Simulation summary

- BaMg4Si2 in Cmmm, (151) surface: r²SCAN E_vac − EF 3.26 eV
- B2 TiRu, conduction-band electrons: HSE06+SOC thermoelectric power (TEP) at 300 K with doping of 1e+18 per cubic centimetre 1 μV K⁻¹, thermoelectric power (TEP) at 300 K with doping of 1e+19 per cubic centimetre 1 μV K⁻¹, thermoelectric power (TEP) at 300 K with doping of 1e+20 per cubic centimetre 1 μV K⁻¹, thermoelectric power (TEP) at 300 K with doping of 1e+21 per cubic centimetre 0 μV K⁻¹
- Li4SrN2 in #141: r²SCAN formation energy -0.53 eV per atom
- AgSbO3 in #227: rVV10 computed VBM–CBM gap 0.00 eV; vs experiment: band gap 2.3 eV (powder, spectroscopic ellipsometry)
- θ-CuAl2: r²SCAN modulus of rigidity 43.7 GPa, modulus of elasticity 116 GPa, transverse contraction ratio 0.33, crystallographic density Dx 4.52 g/cc, inverse volume compressibility 115 GPa, elastic anisotropy (universal index) 0.68; vs experiment: shear modulus 41.4 GPa (4.2 K, ultrasonic pulse-echo), Young's modulus 105 GPa (body-centred tetragonal), Poisson's ratio 0.34, density 4.35 g/cm³, bulk modulus 113.4 GPa (4.2 K, ultrasonic pulse-echo)
- Ba2Sr2Ca3 in #166, point defect La_Ca (next to 3 Ba, 1 Ca and 4 Sr), 1-in-12 replacement: r²SCAN DOS within ~0.4 eV of EF 1.400 states/eV per atom
- Li4CuNBr2 in #71: r²SCAN Br-site Vzz 3.67 ×10²¹ V/m², electric field gradient asymmetry η at the bromine nucleus 0.57, abs(CQ) for Br 27.4 MHz, highest pure quadrupole resonance frequency of bromine 14.4 MHz
- ilmenite-type ZnTiO3 in #148, point defect Co_i: the study of a defect (r²SCAN, against HSE06's band edges) E_form (mid-gap Fermi level, growth conditions favoring the defect) 0.50 eV, interstitial formation energy at mid-gap (elemental reference) 0.50 eV